tetragonal Ba₂Ag₃Zn₄Sn (P-4m2, #115) | r2SCAN meta-GGA (remark: metallic, and in good metals electrons carry most of the heat) | Pugh ratio (K/G): 3.84 | P-wave velocity VP: 3.18 km/s | transverse wave speed cT: 1.40 km/s | mean sound velocity vm: 1.58 km/s | θ_Debye: 163 K | minimum lattice contribution to the thermal conductivity: 0.40 W/(m K)
rhombohedral NiPS₃ (R-3, #148) | r²SCAN+rVV10 | Pugh ratio (K/G): 1.63 | P-wave velocity VP: 4.65 km/s | transverse wave speed cT: 2.70 km/s | mean sound velocity vm: 3.00 km/s | θ_Debye: 337 K | minimum lattice contribution to the thermal conductivity: 0.80 W/(m K); vs measured: NiPS3 (layered van der Waals honeycomb, C2/m): Debye temperature = 210 K (single crystal, calorimetric, specific heat)
cubic CuMn₂S₄ (Fd-3m, #227) | r2SCAN meta-GGA (remark: metallic, and in good metals electrons carry most of the heat) | Pugh ratio (K/G): 2.76 | P-wave velocity VP: 5.60 km/s | transverse wave speed cT: 2.77 km/s | mean sound velocity vm: 3.11 km/s | θ_Debye: 358 K | minimum lattice contribution to the thermal conductivity: 0.93 W/(m K)
orthorhombic Hg(ClO₃)(OH) (Pbcm, #57) | r²SCAN+rVV10 | Pugh ratio (K/G): 4.23 | P-wave velocity VP: 3.04 km/s | transverse wave speed cT: 1.29 km/s | mean sound velocity vm: 1.46 km/s | θ_Debye: 183 K | minimum lattice contribution to the thermal conductivity: 0.55 W/(m K)
triclinic C₁₂H₁₈N₂O₃S (P-1, #2) | r²SCAN+rVV10 | Pugh ratio (K/G): 2.36 | P-wave velocity VP: 3.40 km/s | transverse wave speed cT: 1.77 km/s | mean sound velocity vm: 1.98 km/s | θ_Debye: 286 K | minimum lattice contribution to the thermal conductivity: 0.91 W/(m K)
YAg6Al4 (P-6m2) | r2SCAN meta-GGA (remark: metallic, and in good metals electrons carry most of the heat) | Pugh ratio (K/G): 3.23 | P-wave velocity VP: 4.41 km/s | transverse wave speed cT: 2.07 km/s | mean sound velocity vm: 2.33 km/s | θ_Debye: 264 K | minimum lattice contribution to the thermal conductivity: 0.69 W/(m K)
cubic NiHg (Pm-3m, #221) | r2SCAN meta-GGA (remark: metallic, and in good metals electrons carry most of the heat) | Pugh ratio (K/G): 5.31 | P-wave velocity VP: 3.52 km/s | transverse wave speed cT: 1.37 km/s | mean sound velocity vm: 1.55 km/s | θ_Debye: 187 K | minimum lattice contribution to the thermal conductivity: 0.57 W/(m K)
orthorhombic Cu₂Cr₃HfS₈ (Pmna, #53) | r2SCAN meta-GGA (remark: metallic, and in good metals electrons carry most of the heat) | Pugh ratio (K/G): 2.31 | P-wave velocity VP: 5.53 km/s | transverse wave speed cT: 2.90 km/s | mean sound velocity vm: 3.24 km/s | θ_Debye: 369 K | minimum lattice contribution to the thermal conductivity: 0.92 W/(m K)
Ca6YSe8 (Fm-3m) | r²SCAN+rVV10 (remark: metallic, and in good metals electrons carry most of the heat) | Pugh ratio (K/G): 1.95 | P-wave velocity VP: 4.46 km/s | transverse wave speed cT: 2.46 km/s | mean sound velocity vm: 2.74 km/s | θ_Debye: 272 K | minimum lattice contribution to the thermal conductivity: 0.58 W/(m K)
triclinic Co₂Ni₁₃ (P-1, #2) | r2SCAN meta-GGA (remark: metallic, and in good metals electrons carry most of the heat) | Pugh ratio (K/G): 2.03 | P-wave velocity VP: 6.27 km/s | transverse wave speed cT: 3.42 km/s | mean sound velocity vm: 3.81 km/s | θ_Debye: 518 K | minimum lattice contribution to the thermal conductivity: 1.5 W/(m K)
LaMgNiSn2 (P4/nmm) | r2SCAN meta-GGA (remark: metallic, and in good metals electrons carry most of the heat) | Pugh ratio (K/G): 1.79 | P-wave velocity VP: 4.40 km/s | transverse wave speed cT: 2.49 km/s | mean sound velocity vm: 2.77 km/s | θ_Debye: 289 K | minimum lattice contribution to the thermal conductivity: 0.64 W/(m K)
hexagonal Y₃Cu₁₁Si₄ (P6₃/mmc, #194) | r2SCAN meta-GGA (remark: metallic, and in good metals electrons carry most of the heat) | Pugh ratio (K/G): 2.16 | P-wave velocity VP: 5.46 km/s | transverse wave speed cT: 2.92 km/s | mean sound velocity vm: 3.26 km/s | θ_Debye: 399 K | minimum lattice contribution to the thermal conductivity: 1.1 W/(m K)
orthorhombic FeAl₂ (Pnma, #62) | r2SCAN meta-GGA (remark: metallic, and in good metals electrons carry most of the heat) | Pugh ratio (K/G): 1.46 | P-wave velocity VP: 6.89 km/s | transverse wave speed cT: 4.12 km/s | mean sound velocity vm: 4.56 km/s | θ_Debye: 574 K | minimum lattice contribution to the thermal conductivity: 1.5 W/(m K)
monoclinic ZrMn₅Al₇ (Cm, #8) | r2SCAN meta-GGA (remark: metallic, and in good metals electrons carry most of the heat) | Pugh ratio (K/G): 1.29 | P-wave velocity VP: 6.44 km/s | transverse wave speed cT: 3.98 km/s | mean sound velocity vm: 4.39 km/s | θ_Debye: 531 K | minimum lattice contribution to the thermal conductivity: 1.3 W/(m K)
orthorhombic Ag₂SbSiTe₄ (Fmm2, #42) | r²SCAN+rVV10 (remark: metallic, and in good metals electrons carry most of the heat) | Pugh ratio (K/G): 2.98 | P-wave velocity VP: 3.13 km/s | transverse wave speed cT: 1.51 km/s | mean sound velocity vm: 1.69 km/s | θ_Debye: 160 K | minimum lattice contribution to the thermal conductivity: 0.34 W/(m K)
monoclinic Ca₂In₂Ga (C2/m, #12) | r2SCAN meta-GGA (remark: metallic, and in good metals electrons carry most of the heat) | Pugh ratio (K/G): 1.57 | P-wave velocity VP: 4.13 km/s | transverse wave speed cT: 2.43 km/s | mean sound velocity vm: 2.69 km/s | θ_Debye: 268 K | minimum lattice contribution to the thermal conductivity: 0.56 W/(m K)
MgFeTeO6 (P312) | r²SCAN+U | Pugh ratio (K/G): 2.04 | P-wave velocity VP: 6.32 km/s | transverse wave speed cT: 3.44 km/s | mean sound velocity vm: 3.84 km/s | θ_Debye: 513 K | minimum lattice contribution to the thermal conductivity: 1.5 W/(m K)
monoclinic InSb₂S₄F (C2/m, #12) | r²SCAN+rVV10 | Pugh ratio (K/G): 1.63 | P-wave velocity VP: 3.48 km/s | transverse wave speed cT: 2.02 km/s | mean sound velocity vm: 2.24 km/s | θ_Debye: 235 K | minimum lattice contribution to the thermal conductivity: 0.52 W/(m K)
CaAu4ZnGa2 (R-3m) | r2SCAN meta-GGA (remark: metallic, and in good metals electrons carry most of the heat) | Pugh ratio (K/G): 5.36 | P-wave velocity VP: 2.94 km/s | transverse wave speed cT: 1.13 km/s | mean sound velocity vm: 1.29 km/s | θ_Debye: 144 K | minimum lattice contribution to the thermal conductivity: 0.41 W/(m K)
La4Sb2AsTe (P2/m) | r²SCAN+rVV10 (remark: metallic, and in good metals electrons carry most of the heat) | Pugh ratio (K/G): 1.75 | P-wave velocity VP: 4.18 km/s | transverse wave speed cT: 2.38 km/s | mean sound velocity vm: 2.64 km/s | θ_Debye: 245 K | minimum lattice contribution to the thermal conductivity: 0.48 W/(m K)
tetragonal Rh₄Zn₂AlSn (P4/mmm, #123) | r2SCAN meta-GGA (remark: metallic, and in good metals electrons carry most of the heat) | Pugh ratio (K/G): 2.09 | P-wave velocity VP: 5.68 km/s | transverse wave speed cT: 3.07 km/s | mean sound velocity vm: 3.42 km/s | θ_Debye: 422 K | minimum lattice contribution to the thermal conductivity: 1.1 W/(m K)
tetragonal Y₄Rh₃Ir (P4/mmm, #123) | r2SCAN meta-GGA (remark: metallic, and in good metals electrons carry most of the heat) | Pugh ratio (K/G): 3.24 | P-wave velocity VP: 4.39 km/s | transverse wave speed cT: 2.05 km/s | mean sound velocity vm: 2.31 km/s | θ_Debye: 254 K | minimum lattice contribution to the thermal conductivity: 0.64 W/(m K)
cubic LaNi₄Sb₁₂ (Im-3, #204) | r2SCAN meta-GGA (remark: metallic, and in good metals electrons carry most of the heat) | Pugh ratio (K/G): 2.90 | P-wave velocity VP: 3.89 km/s | transverse wave speed cT: 1.89 km/s | mean sound velocity vm: 2.12 km/s | θ_Debye: 221 K | minimum lattice contribution to the thermal conductivity: 0.52 W/(m K)
rhombohedral Nb₃WS₈ (R3m, #160) | r²SCAN+rVV10 (remark: metallic, and in good metals electrons carry most of the heat) | Pugh ratio (K/G): 1.71 | P-wave velocity VP: 4.35 km/s | transverse wave speed cT: 2.49 km/s | mean sound velocity vm: 2.77 km/s | θ_Debye: 308 K | minimum lattice contribution to the thermal conductivity: 0.72 W/(m K)
monoclinic Ba₂SrGa₂As₄ (C2/m, #12) | r²SCAN+rVV10 | Pugh ratio (K/G): 1.81 | P-wave velocity VP: 3.76 km/s | transverse wave speed cT: 2.12 km/s | mean sound velocity vm: 2.36 km/s | θ_Debye: 231 K | minimum lattice contribution to the thermal conductivity: 0.48 W/(m K)
rhombohedral MgV(CO₃)₂ (R-3, #148) | r²SCAN+U | Pugh ratio (K/G): 1.77 | P-wave velocity VP: 7.91 km/s | transverse wave speed cT: 4.49 km/s | mean sound velocity vm: 4.99 km/s | θ_Debye: 700 K | minimum lattice contribution to the thermal conductivity: 2.1 W/(m K)
tetragonal SrPd₂Zn₂ (I4/mmm, #139) | r2SCAN meta-GGA (remark: metallic, and in good metals electrons carry most of the heat) | Pugh ratio (K/G): 2.66 | P-wave velocity VP: 4.05 km/s | transverse wave speed cT: 2.03 km/s | mean sound velocity vm: 2.28 km/s | θ_Debye: 251 K | minimum lattice contribution to the thermal conductivity: 0.62 W/(m K)
hexagonal Sc₃Al (P6₃/mmc, #194) | r2SCAN meta-GGA (remark: metallic, and in good metals electrons carry most of the heat) | Pugh ratio (K/G): 1.53 | P-wave velocity VP: 6.47 km/s | transverse wave speed cT: 3.82 km/s | mean sound velocity vm: 4.23 km/s | θ_Debye: 451 K | minimum lattice contribution to the thermal conductivity: 1.0 W/(m K)
BaH2SiP4O14 (P-1) | r2SCAN meta-GGA | Pugh ratio (K/G): 1.57 | P-wave velocity VP: 5.69 km/s | transverse wave speed cT: 3.34 km/s | mean sound velocity vm: 3.70 km/s | θ_Debye: 485 K | minimum lattice contribution to the thermal conductivity: 1.3 W/(m K)
VCr2Ge (Ama2) | r2SCAN meta-GGA (remark: metallic, and in good metals electrons carry most of the heat) | Pugh ratio (K/G): 0.98 | P-wave velocity VP: 6.14 km/s | transverse wave speed cT: 4.04 km/s | mean sound velocity vm: 4.42 km/s | θ_Debye: 566 K | minimum lattice contribution to the thermal conductivity: 1.5 W/(m K)
tetragonal ZnGa₂GeN₄ (I-42m, #121) | r2SCAN meta-GGA | Pugh ratio (K/G): 1.78 | P-wave velocity VP: 7.42 km/s | transverse wave speed cT: 4.21 km/s | mean sound velocity vm: 4.68 km/s | θ_Debye: 620 K | minimum lattice contribution to the thermal conductivity: 1.7 W/(m K)
hexagonal ordered CaMg₁.₅Zn₀.₅ (P6₃/mmc, #194) | r2SCAN meta-GGA (remark: metallic, and in good metals electrons carry most of the heat) | Pugh ratio (K/G): 1.54 | P-wave velocity VP: 5.25 km/s | transverse wave speed cT: 3.10 km/s | mean sound velocity vm: 3.43 km/s | θ_Debye: 346 K | minimum lattice contribution to the thermal conductivity: 0.73 W/(m K)